First-principles data

We ran r2SCAN meta-GGA on Zn6Au2Cu (space group Immm, orthorhombic) and found that its free-carrier plasma frequency is 7.41 eV, its RMS Fermi velocity is 10.4 ×10⁵ m/s, its ρλ is 10.0 ×10⁻¹⁶ Ω m², its minimum plasma energy ħω_p is 6.70 eV, its maximum plasma energy ħω_p is 7.80 eV and its ρ × λ (best axis) is 9.40 ×10⁻¹⁶ Ω m².
When MnNb2Ti (space group I4/mmm, tetragonal) is calculated with r2SCAN meta-GGA, the resistivity × MFP, worst axis is 20.9 ×10⁻¹⁶ Ω m².
We ran r2SCAN meta-GGA on Li2InGaSe4 (space group I-4) (+2% uniaxial strain along [001]) and found that its wavenumber of the lowest-lying optical phonon at the Brillouin zone centre (negative if imaginary) is 69.27 cm⁻¹, its average high-frequency dielectric constant is 5.361, its mean long-wavelength refractive index is 2.315 and its birefringence (ne − no) is 0.097.
When Rh3Y2Ca2 (space group R-3m, rhombohedral) is calculated with r2SCAN meta-GGA (remark: metallic, and in good metals electrons carry most of the heat), the B/G is 2.48, the longitudinal speed of sound is 4.02 km/s, the transverse sound velocity is 2.06 km/s, the average sound velocity is 2.31 km/s, the Debye temperature (ΘD) is 242 K and the minimal lattice thermal conductivity (k_min) is 0.56 W/m-K.
When C2H6K3O8P (space group P-1, triclinic) is calculated with r²SCAN+rVV10, the dE_g/dP is 95.9 meV/GPa, the theoretical derivative of the band gap with respect to ln V is -2.82 eV, the theoretical aV (lowest direct gap) is -2.95 eV and the bulk modulus of elasticity is 29.4 GPa.
We ran r²SCAN+rVV10 on FrPaS3 (space group Pm-3m) and found that its convex hull distance ΔE_hull is 0.0 meV per atom, its theoretical density is 6.19 g/cc and its DFT+SOC formation energy is -1.822 eV per atom.
We ran r2SCAN meta-GGA on Al2Ni6Ho3 (space group Im-3m, cubic) and found that its ΔEf is -0.57 eV per atom.
When Dy2NiAs2 (space group P63/mmc) is calculated with HSE06 hybrid DFT, the S_undoped(300 K) is -10 μV/K, the S_undoped(600 K) is -20 μV/K and the S_undoped(900 K) is -25 μV/K.
When CrMo4W3 (space group P4/mmm, tetragonal) is calculated with r2SCAN meta-GGA, the EFG Vzz (Cr) is -1.37 ×10²¹ V/m², the EFG asymmetry parameter η at the Cr site is 0.00, the absolute value of the nuclear quadrupole coupling constant of chromium is 4.96 MHz and the highest nuclear quadrupole resonance frequency of chromium is 2.48 MHz.
When In on Cd's site in CdSe (space group P63mc) (site 2b at 1/3 2/3 0.25, in the growth that favours it most) is calculated with r²SCAN+rVV10 with HSE06 band edges, the formation energy with the Fermi level at midgap is -0.46 eV.
When ZnHgSe2 (space group Pna21, orthorhombic) is calculated with r²SCAN+rVV10, the ΔEf is -0.52 eV per atom.
When Sn2Mn (space group I4/mcm, tetragonal) is calculated with r2SCAN meta-GGA (remark: metallic, and in good metals electrons carry most of the heat), the B/G is 1.65, the longitudinal speed of sound is 3.68 km/s, the transverse sound velocity is 2.13 km/s, the average sound velocity is 2.37 km/s, the Debye temperature (ΘD) is 253 K and the minimal lattice thermal conductivity (k_min) is 0.57 W/m-K.
When YMg3Pt2 (space group C2/m) is calculated with r2SCAN meta-GGA, the D(EF) with spin-orbit interaction is 0.44 per eV per atom and the cohesive energy with SOC is 4.03 eV per atom.
We ran r2SCAN meta-GGA on β-LaB5O9 (at 300 K) and found that its lattice thermal conductivity κL in the a direction is 4.5 W/m-K, its b-axis lattice thermal conductivity is 2.9 W/m-K and its lattice thermal conductivity κl in the c direction is 4.1 W/m-K.
When ZnPtPd2Sc4 (space group R-3m, rhombohedral) is calculated with r2SCAN meta-GGA, the shortest Sc–Pd distance is 2.81 Å, the shortest Sc–Pt distance is 2.81 Å and the shortest Sc–Zn distance is 2.87 Å.
When Li3AlB2O6 (space group P-1, triclinic) is calculated with HSE06 hybrid DFT, the theoretical band gap is 6.89 eV.
We ran HSE06 + spin-orbit coupling on valence-band holes in tetragonal LaOF and found that its Seebeck coefficient α for a doping density of 1e+18/cm³ at room temperature is 759 μV/K, its Seebeck coefficient α for a doping density of 1e+19/cm³ at room temperature is 560 μV/K, its Seebeck coefficient α for a doping density of 1e+20/cm³ at room temperature is 363 μV/K and its Seebeck coefficient α for a doping density of 1e+21/cm³ at room temperature is 175 μV/K.
When MnLiP2O7 (space group P21, monoclinic) is calculated with r²SCAN+U, the theoretical Eg (direct) is 1.56 eV.
We ran r2SCAN meta-GGA on YAlO3 (space group Pnma) (-1.2% uniaxial strain along [100]) and found that its a is 5.262 Å, its cell length b is 7.404 Å, its c-axis lattice parameter is 5.194 Å, its theoretical density is 5.379 g/cc, its mean NN distance is 1.970 Å and its minimum first-shell distance around Y is 2.251 Å. Measurements on YAlO3 (perovskite, Pnma) find a = 3.68 Å (pseudocubic one-formula cell, on the paper's own axes). Measurements on unstrained YAlO3 (perovskite, Pnma) find a density of 5.37 g/cm³ (single crystal).
We ran r²SCAN with hybrid band edges on amorphous B2Hf2O7 on 4H-SiC (remark: a learned potential made the glass) and found that its hole injection barrier is 2.45 eV.
When AgCrS2 (space group R-3m) is calculated with r2SCAN meta-GGA, the largest local spin moment inside an integration sphere is 2.75 μ_B. As measured, AgCrS2 (R3m) has an ordered moment of 2.66 μB (for Cr, 1.5 K, neutron powder diffraction).
When AuAgCs6O2 (space group P-6m2, hexagonal) is calculated with HSE06 hybrid DFT, the theoretical min. direct gap is 2.299 eV.
When AlMnCr (space group I4mm, tetragonal) is calculated with r2SCAN meta-GGA, the d(log moment)/d(log volume) is 1.16 and the bulk modulus of elasticity is 85.1 GPa.
When InP (111)B covered by SrCl2 (111) is calculated with r²SCAN+rVV10 with HSE06 band edges, the Ev(SrCl2) - Ev(InP) is -4.20 eV and the Ec(SrCl2) - Ec(InP) is 1.07 eV.
When Ga3CoNa3O8 (space group R-3m, rhombohedral) is calculated with r²SCAN+U, the convex hull distance ΔE_hull is 17 meV per atom and the theoretical density is 4.83 g/cc.
We ran r²SCAN+rVV10 on Cr(110) on YVO4(100) (zircon structure) (remark: this method failed a lab check: a work of adhesion's change between two substrates) and found that its ideal work of separation is 1.46 J/m², its min(W_sep, 2γ_metal) is 1.46 J/m² and its angle of contact is 122 °.
When benitoite-type CdKP3O9 is calculated with HSE06 hybrid DFT, the theoretical band gap is 6.27 eV.
When PbRu2Cr (space group R-3m, rhombohedral) is calculated with DFT (PBEsol), the ΔEf is 0.36 eV per atom.
We ran PET-OMAD-S (machine-learned potential) on indium replacing magnesium (14-fold site) in CuAuRh2Mg4 (space group R-3m, rhombohedral) (1 in 16) and found that its substitution energy is 0.00 eV.
When holes in BaPt2S3 (space group P41212) is calculated with r²SCAN + spin-orbit coupling (remark: The undoped crystal's own electrons and holes change the coefficient by 10 μV/K or more up to 10¹⁸ per cm³ at 900 K, and the second set's often at heavier doping and lower temperature too. Those values hang on the gap, and on giving electrons and holes the same relaxation time. r2SCAN usually makes a gap too narrow), the maximum power factor per unit relaxation time (PF/τ) at room temperature is 7.4 ×10¹⁰ W/(m K² s), the maximum power factor per unit relaxation time (PF/τ) at 600 K is 21 ×10¹⁰ W/(m K² s) and the maximum power factor per unit relaxation time (PF/τ) at 900 K is 31 ×10¹⁰ W/(m K² s).
When Ba3Au2 (space group P-3m1) is calculated with r2SCAN meta-GGA, the small-sphere absorption in water over the 400–700 nm range is 45 μm²/μm³ and the small-sphere absorption in water over the 700–1350 nm range is 8.1 μm²/μm³.
When fluorine replacing oxygen in Mg3TeO6 (space group R-3, rhombohedral) (site 18f at 0.03 0.2 0.4) is calculated with r²SCAN with HSE06 band edges (remark: further charges may be stable), the trap level Et − Ev (+/-) is 3.84 eV and the trap depth Ec − Et (+/-) is 1.26 eV.